* LiH$_{4}$PCO$_{3}$ (P2$_{1}$/c, No. 14), +1.2% uniaxial strain along [010]: rVV10 cell volume per atom 9.9 A^3/atom; vs experimental value: unstrained LiH4PCO3 (P21/c): volume = 9.95 Å³/atom (85 K, diffraction)
* Cr2GaC (P63/mmc): SCAN formation energy -0.08 eV atom⁻¹
* SrMg$_{2}$As$_{2}$O$_{8}$ (P-1, No. 2): r2SCAN meta-GGA n-type DOS effective mass 0.45 m_0, conduction band effective density of states N$_{c}$ at 300 K 7.5e+18 cm⁻³, energy distance from the lowest conduction band to the next 1.70 eV, hole effective mass m$_{h}$* 18 m_0, m$_{dh}$* 15 m_0, valence band effective density of states N$_{v}$ at 300 K 1.4e+21 cm⁻³
* V7Ir (I4/mmm): r2SCAN meta-GGA mean atoms-in-molecules (AIM) basin volume for V 11.9 Å3, mean atoms-in-molecules (AIM) basin volume for Ir 22.2 Å3
* Co$_{2}$GdB$_{2}$ (I4/mmm, No. 139): r2SCAN meta-GGA volume scaling exponent of the magnetic moment 0.08, hydrostatic bulk modulus 146 GPa
* Li$_{2}$SOH$_{2}$ (P1, No. 1), P1 order with 58% unlike pairs: AM05 CBM effective mass 0.55 m_0
* Rb3Mn2Cl7 (I4/mmm): r²SCAN+U+rVV10 closest Mn–Cl contact distance 2.50 Å, closest Rb–Cl contact distance 3.23 Å
* TiNaRb$_{2}$F$_{6}$ (Immm, No. 71): HSE06 hybrid DFT theoretical bandgap 3.25 eV
* Ti3Al7 (C2/m), (510) surface: r2SCAN meta-GGA adsorption energy of intact H$_{2}$ (r²SCAN) -0.56 eV
* Ag2Te3S (Cc): r²SCAN+rVV10 cell volume per atom 26.1 A^3/atom
* SnFr$_{2}$O$_{3}$ (Cmcm, No. 63): HSE06 hybrid DFT theoretical bandgap 3.71 eV
* CoMnRbAs$_{2}$ (I-4m2, No. 119): HSE06 hybrid DFT theoretical bandgap 0.00 eV
* CaMnP2O7 (#2): r²SCAN+U ΔE$_{hull}$ 0.0 meV/atom, calculated density 3.43 g/cm³
* MoWSTe$_{3}$ (P3m1, No. 156): HSE06 hybrid DFT (remark: doubtful: it includes the strain energy of another functional's geometry) formation energy -0.33 eV atom⁻¹
* CeCaAs$_{2}$ (R-3m, No. 166): HSE06 hybrid DFT theoretical lowest direct bandgap 1.51 eV, theoretical band gap with SOC 1.00 eV
* BaGdCo2O5 (P4/mmm): r²SCAN+U CIELAB lightness L* 43, a* 0.00, color parameter b* -7, CIELAB chroma C* 7
* La2GaGe (Amm2): r2SCAN meta-GGA volume scaling exponent of the magnetic moment 0.44, hydrostatic bulk modulus 59.6 GPa
* hexagonal cadmium(II) telluride, at 300 K: r²SCAN+rVV10 lattice thermal conductivity (k$_{L}$) 3.9 W/m·K, phonon thermal conductivity of the isotopically pure crystal 4.0 W/m·K, lattice thermal conductivity at a grain size of 100 nm 2.1 W/m·K, lattice component of thermal diffusivity 3.4 mm²/s, C$_{V}$ per unit volume 1.17 MJ/(m³ K), C$_{v}$-weighted anharmonic phonon linewidth as % of frequency 3.0; vs experimental value: CdTe (F-43m): thermal conductivity = 0.06 W/(cm K) (300 K)
* GaAs–AlAs heterointerface (substrate: GaAs$_{0.75}$P$_{0.25}$(110)): HSE06 + SOC conduction-band edge of the second layer above that of the first layer -0.113 eV, valence-band edge of the first layer above that of the second layer 0.586 eV, theoretical band gap of the first layer 1.38 eV, theoretical band gap of the second layer 1.85 eV; vs experimental value: the interface of GaAs with AlAs: conduction band offset = 0.29 eV (AlAs's edge is the higher, 300 K), valence band offset = 0.5 eV (GaAs's edge is the higher)
* ZnTl2SnAs4 (I-42m): DFT (PBEsol) incompressibility 53 GPa
* InCdSbTe (R3m, No. 160), 121Sb Mössbauer spectroscopy: r²SCAN+rVV10 isomeric shift of Sb referred to InSb 0.61 mm/s, quadrupolar coupling constant at the Sb nucleus 3.34 mm/s, V$_{zz}$(Sb) -7.62 ×10²¹ V/m², EFG asymmetry parameter η at the Sb site 0.00
* InIrRh$_{2}$B (P4/mmm, No. 123): r2SCAN meta-GGA ρ × λ (worst axis) 14.0 ×10⁻¹⁶ Ω m²
* ZnRhCa$_{2}$ (Amm2, No. 38): r2SCAN meta-GGA average net Bader charge per Ca atom 1.31 e, average net Bader charge per Rh atom -1.80 e, average net Bader charge per Zn atom -0.83 e
* orthorhombic CaGe$_{2}$O$_{5}$, O-site N (N$_\text{O}$), site 4h at 0.16 0.07 0.5: r²SCAN with HSE06 band edges (remark: further charges may be stable) zero-phonon line for hole capture in charge state -1 2.62 eV, Franck–Condon shift for hole capture at charge -1 1.27 eV, mean phonon energy ħω for hole capture at q = -1 54 meV, lower-bound Huang-Rhys factor for capture of a hole by the defect with charge -1 23.4, classical barrier height E$_{b}$ for nonradiative h⁺ capture at q = -1 0.36 eV, emission maximum assuming radiative hole capture by a center of charge -1 1.35 eV